Simulation summary

Crystal  Symmetry  System  Functional  Remark  Result  measured
YMgIrPd  F-43m, no. 216  -  r2SCAN  -  interband imaginary permittivity ε″ at 0.5 eV 187; interband imaginary permittivity ε″ at 0.75 eV 65; interband imaginary permittivity ε″ at 1 eV 54; interband imaginary permittivity ε″ at 1.25 eV 34; interband imaginary permittivity ε″ at 1.5 eV 24; interband imaginary permittivity ε″ at 2 eV 11  -
Zr3NbPd12  P4/mmm, no. 123  -  r2SCAN  -  4d-projected electron count per Zr site in the occupied bands 2.8; occupied Zr 4d band center relative to the Fermi level -4.01 eV; 4d-projected electron count per Nb site in the occupied bands 4.0; occupied Nb 4d band center relative to the Fermi level -3.20 eV; 4d-projected electron count per Pd site in the occupied bands 9.2; occupied Pd 4d band center relative to the Fermi level -4.08 eV  -
Ca2Zn3Ga4Al  P-4m2  neutral Ca vacancy, 40-atom cell, from the pure elements  PBEsol  doubtful  defect formation energy 2.91 eV  -
Pt2SnBi  Pmmn, no. 59  119Sn Mössbauer resonance  r2SCAN  -  Sn IS vs. CaSnO3 or SnO2 1.73 mm/s; quadrupole splitting ΔE_Q of Sn -0.51 mm/s; zz component of the Sn electric-field-gradient tensor in its principal axis system 6.15 ×10²¹ V/m²; EFG asymmetry parameter η at the Sn site 0.11  -
FeGa  R-3m, no. 166  -  SOGGA  doubtful: it includes the strain energy of another functional's geometry  ΔE_f -0.20 eV atom⁻¹  -
NiIn3  P42/mnm  (100) surface, 10.1 Å film  HSE06  -  calculated energy gap 0.00 eV  -
Sr8ZnBi5  I-4, no. 82  -  r2SCAN+rVV10  -  Zn atomic magnetic moment μ(Zn) 0.24 μ_B  -
CaLaAl2Si2  P-3m1, no. 164  -  r2SCAN  -  mean imaginary part of the interband dielectric function from 800 to 2500 nm 22  -
K2Ag2MgBr6  C2/m, no. 12  -  r2SCAN+rVV10  -  ΔE_f -1.27 eV atom⁻¹  -
KHg2RhBr8  P-1, no. 2  -  r2SCAN+rVV10  -  Bader partial charge averaged over K sites 0.85 e; Bader partial charge averaged over Hg sites 0.73 e; Bader partial charge averaged over Rh sites 0.73 e; Bader partial charge averaged over Br sites -0.38 e  -
trigonal SrZn2As2 (0001) on an orthorhombic GeSe (001) substrate  -  -  r2SCAN+rVV10  -  ideal work of separation 0.42 J/m²; minimum distance across the interface d_min 2.36 Å; dipole-induced potential shift at the interface 0.14 eV  -
CaGa4O7  C2/c, no. 15  electron carriers  r2SCAN with spin–orbit coupling  -  S (900 K, doping 1e+18 cm⁻³) -510 uV/K; S (900 K, doping 1e+19 cm⁻³) -314 uV/K; S (900 K, doping 1e+20 cm⁻³) -138 uV/K  -
rucklidgeite (PbBi2Te4)  -  -  HSE06  -  calculated energy gap 0.93 eV  band gap = 0.23 eV (an indirect gap, at 17 K, by angle-resolved photoemission, on a single crystal)
C3H5N3O8  Cmc21, no. 36  at 8 GPa  LDA  -  atomic volume 7.6 Å^3/atom  C3H5N3O8 (Cmc21) at ambient pressure: volume = 10.48 Å³/atom (293 K, diffraction)
CsNaBi  P-1, no. 2  -  r2SCAN+rVV10  -  energy above the convex hull 50 meV atom⁻¹; cohesive energy (E_coh) 1.96 eV atom⁻¹; volumetric mass density 4.78 g/cm^3; DFT+SOC formation energy -0.477 eV atom⁻¹  -
ScNbGe  P4/nmm, no. 129  -  r2SCAN  -  Bader partial charge averaged over Sc sites 1.50 e; Bader partial charge averaged over Nb sites 0.37 e; Bader partial charge averaged over Ge sites -1.88 e  -
CsZnBP2O8  P-1, no. 2  -  r2SCAN  -  electron Fröhlich coupling constant 3.80; E_b (electron polaron) 171 meV; e⁻ polaron eff. mass 1.3 m0; average LO phonon energy 43 meV  -
FrK2NbO4  I-42m, no. 121  -  PBEsol  -  static k value 11.4  -
IrPdAl4  C2/m, no. 12  -  r2SCAN+SOC  -  electronic DOS in a window of about ±0.2 eV centered on the Fermi energy 0.212 states/eV per atom  -
Rh2SbAs  P21/m  -  r2SCAN  -  calculated energy gap 0.00 eV  -
layered perovskite Sr2MoO4  -  compare: elements  LDA  -  DFT-LDA bandgap E_g 0.00 eV  band gap = 0 eV (a metal, no gap)
orthorhombic perovskite YGaO3  -  chromium substituting for gallium (Cr_Ga)  r2SCAN with HSE06 band edges  Its formation energy is below zero at every Fermi level, so either the crystal takes up this defect in bulk, or a competing phase that would limit it isn't listed  trap level E_t − E_v (2+/3+) 0.91 eV; trap depth E_c − E_t (2+/3+) 4.91 eV; trap level E_t − E_v (+/2+) 1.35 eV; trap depth E_c − E_t (+/2+) 4.46 eV; trap level E_t − E_v (0/+) 2.06 eV; trap depth E_c − E_t (0/+) 3.75 eV  -
LaRh2Bi2  P21/m  (001) surface, ending in half a plane of La over Bi and, on the other side, ending in half a plane of La over Rh  r2SCAN  -  average surface formation energy 1.02 J/m²; average isotropic surface stress (positive = tensile) 0.4 N/m  -
tetragonal YNbO4  I41/a  -  HSE06  -  atomic volume 12.3 Å^3/atom  YNbO4 (C2/c): volume = 12.36 Å³/atom (diffraction)
Lu3Ni8Al  P63/mmc, no. 194  -  r2SCAN  -  atomic volume 13.9 Å^3/atom  -
C14H16N2O  P-1, no. 2  -  r2SCAN+rVV10 shifted to the HSE06 gap  -  static index of refraction (electronic only) 1.84; optical dielectric constant 3.39; refractive index at 589 nm 1.95; long-wavelength birefringence 0.528; double refraction for 589 nm light 0.731; energy at which direct absorption first reaches 1 per micrometre 3.28 eV  -
Ba2ZnSe2F2  P-4m2  -  r2SCAN  signs depend on the cell's orientation  piezoelectric stress constant (e15) 0.01 C/m²; piezoelectric stress constant (e31) -0.04 C/m²  -
Ti6CoGa2  P-62m, no. 189  -  r2SCAN  -  plasma energy ħω_p 1.81 eV; square root of the mean-square Fermi velocity 1.34 ×10⁵ m/s; bulk resistivity × electron mean free path 22.2 ×10⁻¹⁶ Ω m²; minimum plasma frequency 1.70 eV; maximum plasma energy ħω_p 2.00 eV; best-axis ρλ 20.9 ×10⁻¹⁶ Ω m²  -
La10Ge3Sb3  P-62m, no. 189  -  r2SCAN  -  elastic tensor component C11 98.6 GPa; elastic tensor component C12 39.9 GPa; elastic tensor component C13 29.1 GPa; elastic tensor component C33 77.7 GPa; elastic tensor component C44 26.6 GPa  -
Mg5Pt6Zn  Cmmm, no. 65  -  r2SCAN  -  unscreened intraband plasma energy 6.92 eV; smallest principal Drude plasma energy ħω_p 6.36 eV; lowest plasmon frequency 16.69 eV; quasi-static Q_LSPR (−ε_1/ε_2) at 633 nm 0.55; absorptance averaged over the solar spectrum in the opaque limit 32 %; visible transmittance T_vis at a film thickness of 10 nm 28 %  -
amorphous Nb19.1Ga10La3.2O67.6  -  -  r2SCAN+rVV10  a learned potential made the glass  gravimetric density 4.698 g/cm^3; E 74.598 GPa; average number of nearest neighbors per cation 5.427; average distance between bonded atoms 2.019 Å; ΔE_form -2.725 eV atom⁻¹  -
Zr6Bi2P  P-62m, no. 189  -  PBEsol with spin–orbit coupling  -  superconducting energy gap 0.42 meV; relative spread of the superconducting gap 30 %; London length λ_L 120 nm; superconducting coherence length 67 nm; electronic heat capacity coefficient renormalised by electron-phonon coupling 28 mJ/(K² mol of formula units); electronic density of states N(E_F) for both spin directions 0.80 per eV per atom  -